[r²SCAN+rVV10] ordered Rb0.5Na1.5AuSb (space group Pm, #6): formation energy = -0.49 eV/atom
[DFT (r2SCAN)] SrAg2Al (space group R-3m, #166): electrons per atom (filled shells, Ag 4d) = 9.8, band centre from the Fermi level (filled shells, Ag 4d) = -5.30 eV, electrons per atom (filled shells, Al 3p) = 3.0, band centre from the Fermi level (filled shells, Al 3p) = -2.17 eV
[DFT (r2SCAN)] Ba3In2MoO9 (space group Immm, #71): elastic constant (C44) = 75.8 GPa, elastic constant (C55) = 77.3 GPa, elastic constant (C66) = 72.1 GPa
[DFT (r2SCAN)] CaMgCu4 (space group F-43m, #216): field gradient Vzz (Ca) = 0.00 ×10²¹ V/m², field gradient Vzz (Mg) = 0.00 ×10²¹ V/m², field gradient Vzz (Cu) = -4.60 ×10²¹ V/m², field gradient's asymmetry (Cu) = 0.00, quadrupole coupling size (Cu) = 24.5 MHz, highest NQR line (Cu) = 12.2 MHz
[DFT (r2SCAN)] TaRhAu (space group Imm2, #44): colour CIELAB (L*) = 77, colour CIELAB (a*) = -4, colour CIELAB (b*) = -4, colour CIELAB (C*) = 6
[DFT (r2SCAN)] CaAu8Al4 (space group I4/mmm, #139): permittivity at 633 nm (ε1) = -15, permittivity at 633 nm (ε2) = 14
[DFT (r2SCAN)] Hf2Cr4Ge5 (space group Ibam): log moment slope with log volume = 1.57, hydrostatic bulk modulus = 97.0 GPa
[DFT (r2SCAN)] Ta6PtSn (space group Pm-3, #200): colour CIELAB (L*) = 84, colour CIELAB (a*) = -1, colour CIELAB (b*) = 7, colour CIELAB (C*) = 7
[DFT (r2SCAN)] Hf3Fe8Ir (space group R3m, #160): net magnetic moment = 1.51 μB/atom
[r²SCAN+U] Bi2NiSnO6 (space group P2_1/c, #14): bulk modulus = 159 GPa
[rev-vdW-DF2] InGaSSe (space group P3m1): elastic constant C33 = 31.59 GPa, elastic constant C44 = 10.86 GPa, Poisson's ratio (Hill average) = 0.257
[r²SCAN+rVV10 with HSE06 band edges] ML Bi2Se3 contacted by Pt(111) (remark: this method failed a lab check: a barrier's change between two contacts, against spectra): hole barrier = 1.429 eV
[r²SCAN+rVV10 with HSE06 band edges] tetragonal SnF4(001) with a tetragonal CrO2(100) overlayer (remark: this method failed a lab check: a barrier's change between two metals on one substrate): electron barrier = 2.32 eV, hole barrier = 3.22 eV
[DFT (r2SCAN)] DyWO4Cl (space group C2/m, #12): nearest neighbours (W–O) = 1.76 Å, nearest neighbours (Dy–O) = 2.28 Å, nearest neighbours (Dy–Cl) = 2.71 Å
[r²SCAN+rVV10] SiSeS (space group P2_1/c, #14), at 600 kelvin: median speed (heat carriers along the worst direction) = 1.2 km/s, median lifetime (heat carriers along the worst direction) = 7.5 ps
[DFT (r2SCAN)] Cs2Au2HfSe3S (space group P1, #1): mean electron effective mass = 0.29 m_e
[DFT (r2SCAN)] Ba3ZnIn2 (space group Cmmm, #65): width of hyperbolic range = 0.00 eV, mean interband ε2 from 800 to 2500 nm = 29
[r²SCAN and r²SCAN+rVV10] Ag3TaSe3S (space group R3m, #160): largest Pockels coefficient = 0.48 pm/V, largest n3r = 5.33 pm/V, largest n3r over the permittivity along the field = 1.00 pm/V
[DFT (r2SCAN)] PaFeSi (space group Cmcm): resistivity times mean free path along worst axis = 20.7 ×10⁻¹⁶ Ω m²
[DFT (r2SCAN)] LaCeSi (space group I4/mmm): plasma frequency = 2.24 eV, rms Fermi velocity = 2.19 ×10⁵ m/s, resistivity times mean free path = 24.6 ×10⁻¹⁶ Ω m², lowest plasma frequency = 1.77 eV, highest plasma frequency = 2.44 eV, resistivity times mean free path along best axis = 21.8 ×10⁻¹⁶ Ω m²
[r²SCAN+rVV10] K3BrF2 (space group Immm, #71): mean Bader charge (K) = 0.86 e, mean Bader charge (Br) = -0.83 e, mean Bader charge (F) = -0.87 e
[DFT (r2SCAN)] LaTaO4 (space group Cmc21): volume = 13.7 Å³/atom; vs experiment: volume = 13.61 Å³/atom (diffraction)
[DFT (r2SCAN)] Sr3BCNCl2 (space group Pnma, #62): energy above hull = 0.0 meV/atom, cohesive energy = 4.89 eV/atom, density = 3.54 g/cm³
[r²SCAN+rVV10] Ba2GaAsTe5 (space group Pnma, #62): energy above hull = 0.0 meV/atom, cohesive energy = 3.65 eV/atom, density = 5.59 g/cm³, formation energy with spin-orbit coupling = -1.083 eV/atom